DFT results

| Crystal | Symmetry | Case | lab value | Theory | Remark | Highest zone-center phonon frequency [cm-1] |
|---|---|---|---|---|---|---|
| Gd5Y11O24 | P1 | - | - | r²SCAN | without LO-TO splitting | 585 |
| Sc4Se3SCl4 | No. 42 | +1% (001) biaxial strain | - | HSE06+D3(BJ) | without LO-TO splitting | 337 |
| Ni2RuAl4 | No. 160 | - | - | MACE-MPA-0 (machine-learned potential) | without LO-TO splitting | 339 |
| tellurium | No. 152 | shear strain of +3% between the [0001] and [1-100] directions | unstrained Te (P3221): highest zone-centre phonon 142 cm⁻¹ (Raman) | PET-OMat-S (machine-learned potential) | without LO-TO splitting | 135 |
| Pt6NiBi | No. 123 | - | - | HSE | doubtful; without LO-TO splitting | 188 |
| Lu6Si4O17 | No. 13 | - | - | r²SCAN | without LO-TO splitting | 1042 |
| TiOs2Si | Fm-3m | - | - | HISS | without LO-TO splitting | 332 |
| ZrSe5 | No. 63 | - | - | rVV10 | without LO-TO splitting | 283 |
| AgNCO | No. 63 | - | - | HSE06+D3 | doubtful: it relaxed to a cell whose proportions differ from the given one's by over 8%; without LO-TO splitting | 2290 |
| monostrontium ruthenate | No. 20 | - | - | PBEsol+U | has imaginary modes; without LO-TO splitting | 707 |
| NbMo2C | No. 63 | in the unit cell of NbV2C | - | r²SCAN | without LO-TO splitting | 629 |
| MgSc2SiO6 | P-6m2 | - | - | optPBE-vdW | without LO-TO splitting | 1004 |
| CaTiPt2Sn | I-4m2 | - | - | r²SCAN | without LO-TO splitting | 240 |
| Ba5Bi2OSe | P4/mmm | - | - | r2SCAN+rVV10 | has imaginary modes; without LO-TO splitting | 228 |
| InGa4N2As3 | No. 160 | - | - | SevenNet-0 (machine-learned potential) | without LO-TO splitting | 530 |
| Ag2AlBO4 | No. 82 | - | - | r²SCAN | without LO-TO splitting | 919 |
| ScBiO4 | C2/c | on the lattice of YBiO4 | - | r²SCAN | without LO-TO splitting | 585 |
| Ag2In2SiSe6 | No. 9 | - | - | r2SCAN+rVV10 | without LO-TO splitting | 458 |
| Ti2Sn2O7 | No. 12 | - | - | r²SCAN | without LO-TO splitting | 742 |
| AuAg2In | No. 119 | - | - | r²SCAN | without LO-TO splitting | 145 |
| indium orthovanadate-I | - | - | InVO4 (Cmcm): highest zone-centre phonon 918 cm⁻¹ (Raman) | r²SCAN | without LO-TO splitting | 975 |
| MgCd2SeSTe | No. 8 | - | - | PET-OMat-S+D3(BJ) (machine-learned potential) | without LO-TO splitting | 341 |
| KLaIn2Br6 | R3 | - | - | PET-OMat-S (machine-learned potential) | without LO-TO splitting | 147 |
| CaPtO3 | No. 63 | - | - | r²SCAN | without LO-TO splitting | 670 |
| gamma''-NbNi3 | - | - | - | vdW-DF-cx | without LO-TO splitting | 262 |
| Ag2NiAl3 | No. 123 | - | - | HSE | without LO-TO splitting | 333 |
| Cd4Zn2SSe5 | No. 156 | - | - | GGA-PBEsol | without LO-TO splitting | 310 |
| K2PdF3Br | No. 38 | - | - | SevenNet-0 (machine-learned potential) | without LO-TO splitting | 495 |
| CsCdGaCl6 | No. 149 | - | - | r²SCAN | without LO-TO splitting | 278 |
| WPt2Cu | No. 47 | - | - | EAM (force field) | without LO-TO splitting | 192 |
| V2MnIr9 | P4/mmm | - | - | GGA-PBEsol | not the ground state; without LO-TO splitting | 261 |
| Sc2Ru3Ir | No. 166 | - | - | HSE | without LO-TO splitting | 288 |